Calculated properties

RbYCuBr5 in C2/c
functional: r2SCAN+rVV10
energy above hull: 53 meV/atom
cohesive energy: 3.72 eV/atom
density: 4.04 g/cm³

magnesium metasilicate ilmenite, substitutional Li impurity at the Mg site
functional: r2SCAN with HSE06 band edges
remark: further charges may be stable
unpaired electrons (charge 0): 1
unpaired electrons (charge -1): 0.00

LiNbO3-type ZnSnO3 in R3c, +3% biaxial strain in the (11-20) plane, other dimensions held
functional: r2SCAN
static dielectric constant: 21.1

AlOCl on SnSe2
functional: r2SCAN+rVV10 with HSE06 band edges
electron barrier from the lower sheet into the upper: 3.66 eV

K$_{2}$LiO$_{24}$P$_{3}$Ta$_{6}$ in P1
functional: r2SCAN
electrons per atom (filled shells, K 3p): 6.0
band centre from the valence band top (filled shells, K 3p): -11.87 eV
electrons per atom (filled shells, Ta 5d): 2.3
band centre from the valence band top (filled shells, Ta 5d): -3.70 eV
electrons per atom (filled shells, P 3p): 1.0
band centre from the valence band top (filled shells, P 3p): -5.32 eV

LaRh3 in R-3m
functional: r2SCAN
volume: 18.1 Å³ per atom
measured: volume = 18.06 Å³/atom (diffraction)

YMnO3 in P63cm
functional: r2SCAN+U
spontaneous polarisation: 6.9 μC/cm²
switching barrier upper bound: 22.2 meV/atom
measured: spontaneous polarisation = 6 μC/cm² (hexagonal, approximate)

Y3AlS6 in Cmc21
functional: r2SCAN
calculated least direct gap slope with log volume: 1.20 eV
hydrostatic bulk modulus: 69.4 GPa

HfMg$_{6}$S$_{8}$ in Fm$\bar{3}$m
functional: r2SCAN
electrons per atom (filled shells, Hf 5d): 2.6
electrons per atom (filled shells, S 3p): 5.3
band centre from the valence band top (filled shells, S 3p): -2.15 eV

hexagonal BN (0001) on a cubic PbS (100) substrate
functional: r2SCAN+rVV10 with HSE06 band edges
valence offset (film less substrate): -2.28 eV

vanadium oxytrifluoride (VOF$_{3}$) in P2$_{1}$/c, native F interstitial
functional: r2SCAN+rVV10 with HSE06 band edges
transition level above valence band (+1/0): 2.39 eV
transition level below conduction band (+1/0): 3.01 eV
transition level above valence band (0/-1): 3.11 eV
transition level below conduction band (0/-1): 2.29 eV

zinc-blende indium phosphide in F$\bar{4}$3m, O–O defect pair (O$_{P}$–O$_{P}$)
functional: r2SCAN
metastable transition level above valence band (+2/+1): 0.37 eV
metastable transition level above valence band (+1/0): 0.40 eV

Ge$_{2}$MnPt$_{7}$ in I4/mmm
functional: r2SCAN
lattice constant a: 3.980 Å
lattice constant c: 20.17 Å
density: 16.28 g/cm³
mean distance to the nearest neighbour: 2.567 Å
shortest distance between two atoms: 2.505 Å

CaCdO$_{6}$SeZn in R3
functional: LDA
remark: doubtful: the cells may differ in a second way, such as a distortion that only some of them made, so their differences needn't come from the stated change
volume: 11.1 Å³ per atom

Ba2Au5Ge2 in P4/mmm
functional: r2SCAN
unscreened plasma energy of free electrons: 4.51 eV
least unscreened plasma energy over polarisations: 2.49 eV
lowest plasmon: 10.62 eV
plasmonic quality −ε1/ε2 at 633 nm: 0.11
sunlight absorbed by an opaque piece: 48 %

Sr2NiTeO6 in Fm-3m, (111) surface, ending in half a plane of Ni over SrO3, from the bulk band edges
functional: HSE06
surface ionization energy: 5.77 eV

Ba$_{3}$Fe$_{2}$MgO$_{9}$ in P$\bar{3}$m1
functional: r2SCAN+U
formation energy: -2.23 eV per atom

Na2Cu(OH)4 in Pna21
functional: r2SCAN+U
energy above hull: 0.0 meV/atom
density: 2.98 g/cm³

Ba$_{3}$InO$_{9}$Sn$_{2}$ in P$\bar{3}$m1
functional: r2SCAN
resistivity times mean free path along worst axis: 77.4 ×10⁻¹⁶ Ω m²
spin polarisation of current: -100 %

Y6SeO12 in R-3, interstitial Y, in equilibrium with the phases into which the crystal would decompose
functional: r2SCAN with HSE06 band edges
remark: further charges may be stable
formation energy with Fermi level in mid gap: 3.67 eV

AlInMgTe$_{4}$ in I$\bar{4}$
functional: r2SCAN+rVV10 and r2SCAN
largest longitudinal e: 0.14 C/m²
largest longitudinal d: 3.2 pC/N
largest shear d: 7.1 pC/N
size of hydrostatic d: 0.0 pC/N
largest longitudinal g: 37.7 mV m/N
largest thickness coupling k2: 0.4 %

Fe$_{4}$O$_{12}$SrY$_{3}$ in Pm
functional: r2SCAN+U
plasma frequency: 1.62 eV
rms Fermi velocity: 2.80 ×10⁵ m/s
resistivity times mean free path: 53.9 ×10⁻¹⁶ Ω m²
lowest plasma frequency: 0.67 eV
highest plasma frequency: 2.58 eV
resistivity times mean free path along best axis: 22.0 ×10⁻¹⁶ Ω m²

CaSr$_{2}$Te$_{4}$Y in P2/m
functional: r2SCAN+rVV10
field gradient Vzz (Ca): 0.19 ×10²¹ V/m²
field gradient's asymmetry (Ca): 0.37
quadrupole coupling size (Ca): 0.187 MHz
highest NQR line (Ca): 0.039 MHz
field gradient Vzz (Y): -0.31 ×10²¹ V/m²
field gradient's asymmetry (Y): 0.15

tricalcium uranate (Ca$_{3}$UO$_{6}$) in R$\bar{3}$
functional: r2SCAN
lattice thermal conductivity in its best direction at 300 K by the Boltzmann equation in r2SCAN: 6.32 W/(m K)

PdRu in P4/nmm
functional: r2SCAN
quadrupole coupling size (Pd): 35.9 MHz
highest NQR line (Pd): 10.8 MHz

FeO$_{4}$Y in I4$_{1}$/amd, for T = 600 K
functional: r2SCAN+U
lattice thermal conductivity (a): 3.3 W/(m K)
lattice thermal conductivity (b): 3.3 W/(m K)
lattice thermal conductivity (c): 5.1 W/(m K)

Al$_{8}$PtY$_{2}$ in P4/mmm
functional: r2SCAN
interband ε2 (0.5 eV): 29
interband ε2 (0.75 eV): 18
interband ε2 (1 eV): 21
interband ε2 (1.25 eV): 24
interband ε2 (1.5 eV): 26
interband ε2 (2 eV): 24

Ca$_{3}$Mn$_{2}$O$_{7}$ in Cmc2$_{1}$
functional: r2SCAN+U
largest atomic moment: 2.52 μB
magnetisation: 0.00 T
lead of parallel spins over the best other order: -25 meV per magnetic atom

CS$_{2}$SeY$_{4}$ in P2/m
functional: r2SCAN
volume: 20.9 Å³ per atom

Cs$_{2}$CuO$_{4}$Pd in Amm2
functional: r2SCAN+U
field gradient Vzz (Cu): -8.54 ×10²¹ V/m²
field gradient's asymmetry (Cu): 0.18
quadrupole coupling size (Cu): 45.4 MHz
highest NQR line (Cu): 22.8 MHz

In$_{3}$S$_{6}$Sn in P2$_{1}$/m
functional: r2SCAN+rVV10
resistivity times mean free path along worst axis: 381 ×10⁻¹⁶ Ω m²

PtRu$_{4}$Y$_{5}$ in P4/mmm
functional: r2SCAN
mean Bader charge (Y): 1.55 e
mean Bader charge (Ru): -1.53 e
mean Bader charge (Pt): -1.62 e